DFT results

Within HSE06, Sr2CePaO6 in P21/c, monoclinic is found to have a computed band gap of 2.97 eV.

Within r²SCAN, the (10-10) surface of CrRu3Al2 in P-3m1, trigonal is found to have a surface energy of 2.69 J/m².

Within r²SCAN, KH3F4 in R-3c, rhombohedral is found to have a field gradient Vzz (K) of 1.19 ×10²¹ V/m², a field gradient's asymmetry (K) of 0.00, a quadrupole coupling size (K) of 1.74 MHz, a highest NQR line (K) of 0.869 MHz, a field gradient Vzz (H) of 2.52 ×10²¹ V/m² and a field gradient's asymmetry (H) of 0.01.

Within PBEsol+SOC, Heusler ScPd2Sn is found to have a highest phonon energy of 29 meV.

diamond cubic Si in Fd-3m, cubic (using the r²SCAN-relaxed structure) was studied in r2SCANh, where its computed band gap equals 1.20 eV. When it is measured, the band gap is 1.12 eV (cubic, 298 K).

Within r2SCAN+U, CuIn2F8 in C2/m is found to have an energy of formation of -2.54 eV per atom.

The (001) surface of Y2Rh2CuSi3 in Amm2, orthorhombic (Y termination above Si and Cu) was studied in r²SCAN, where its work function equals 2.64 eV.

RuGa3 in P42/mnm, tetragonal was studied in HSE06, where its electronic permittivity equals 16.4, its refractive index equals 4.05, its birefringence equals 0.059, its reflectance below the gap equals 0.365 and its electronic polarisability equals 14.0 Å³ per formula unit.

Within PBEsol, Cd4STe3 in Pmm2, orthorhombic is found to have a lowest optical phonon at the zone centre (negative if imaginary) of 31.75 cm⁻¹, a mean lattice thermal conductivity at 300 K of 3.912 W/(m K) and a mean lattice thermal conductivity at 300 K with a single isotope of each element of 3.961 W/(m K).

Within MACE-MPA-0 (machine-learned potential), WMoSi3C5 in R3m, rhombohedral (biaxial ε_∥ = -3%, (0001) plane) is found to have an energy relative to the unstrained cell of 23.08 meV/atom and a mean in-plane stress, positive in tension of -11.63 GPa.

LaAgGeTe3 in P21/m, monoclinic was studied in r2SCAN+rVV10, where its mean Bader charge (Ag) equals 0.06 e, its mean Bader charge (La) equals 1.69 e, its mean Bader charge (Ge) equals 0.53 e and its mean Bader charge (Te) equals -0.76 e.

KAsF6 in R-3m, rhombohedral was studied in r²SCAN, where its quadrupole coupling size (As) equals 3.04 MHz, its highest NQR line (As) equals 1.52 MHz, its field gradient Vzz (F) equals 19.6 ×10²¹ V/m² and its field gradient's asymmetry (F) equals 0.09. Experimentally, KAsF6 (R-3) has a quadrupole coupling of 2.87 MHz (for As, for ⁷⁵As, at 293 K, by nuclear magnetic resonance, on a powder).

P-type transport in Sr2Zn2O2TeSe in P3m1, trigonal was studied in r2SCAN+SOC, where its Seebeck coefficient at 300 K (doping 1e+18 per cm³) equals 424 μV/K, its Seebeck coefficient at 300 K (doping 1e+19 per cm³) equals 226 μV/K and its Seebeck coefficient at 300 K (doping 1e+20 per cm³) equals 53 μV/K.

Mg on Al's site in ZnAl10O16 in R3m (site 3a at 0 0 0.62, in the growth that favours it most) was studied in r2SCAN with HSE06 band edges (remark: further charges may be stable), where its formation energy with Fermi level at valence band top (charge 0) equals 0.91 eV and its formation energy with Fermi level at valence band top (charge -1) equals 2.20 eV.

Within r²SCAN, the (001) surface of MnPd3Pt2 in Cmmm, orthorhombic (PdPt2 termination above MnPd2 and, on the other side, MnPd2 termination above PdPt2) is found to have a mean surface energy of 1.91 J/m² and a mean tensile surface stress averaged over directions of 2.2 N/m.

Within r²SCAN, Ti4CN2 in Cmcm is found to have a shear modulus of 155 GPa, a Young's modulus of 384 GPa, a Poisson ratio of 0.24, a density of 5.19 g/cm³, a hydrostatic bulk modulus of 250 GPa and a universal anisotropy index of 0.13.

Ca3Ni6Sn5 in Immm, orthorhombic was studied in r²SCAN, where its mean Bader basin volume (Ca) equals 13.7 Å³, its mean Bader basin volume (Ni) equals 15.6 Å³ and its mean Bader basin volume (Sn) equals 25.4 Å³.

Li2ReBr6 in R-3, rhombohedral was studied in HSE06 (remark: not the ground state), where its net moment equals 0.33 μB per atom.

Within r²SCAN, Sm3CuSi2 in Pnma, orthorhombic (remark: 4f moments left out) is found to have a largest atomic moment of 0.20 μB, a magnetisation of 0.14 T, a size of the spin polarisation at Fermi level of 28 % and a lead of parallel spins over the best other order of 7 meV per magnetic atom.

Within r2SCAN+rVV10, C24H22CoN8O4S2 in P-1, triclinic is found to have an effective density of valence states at 300 K of 6.7e+20 per cm³, a distance to the next valence band of its spin of 0.05 eV and a distance to the valence top of the other spin of 0.34 eV.

The (100) surface of CuBiSF2 in Cmcm, orthorhombic (7.7 Å thin film) was studied in PBEsol, where its surface energy equals 0.29 J/m².

Within r2SCAN shifted to the HSE06 gap, Ba6ThO8 in Fm-3m, cubic is found to have an onset of direct absorption at 10 per μm of 4.84 eV, a direct absorption at 589 nm of 0.00 per μm and an efficiency of an ideal solar cell 0.5 μm thick by direct absorption of 0.0 %.

Zn2P2S6 in C2/m was studied in ensemble Monte Carlo (on r2SCAN's valleys corrected by HSE06), where its mean velocity of electrons over their first 50 nm at 100 kV/cm equals 1.08 10⁷ cm/s and its drift velocity of electrons at 100 kV/cm equals 1.05 10⁷ cm/s.

Within r²SCAN, AgSbSe2 in C2/c, monoclinic is found to have an energy above hull of 30 meV/atom, a cohesive energy of 2.83 eV/atom, a density of 6.49 g/cm³ and a formation energy with spin-orbit coupling of -0.205 eV/atom. Measurements on AgSbSe2 (Fm-3m) find a formation enthalpy of -91 kJ/mol (298 K, EMF). Measurements on AgSbSe2 (halite, Fm-3m) find a density of 6.6 g/cm³.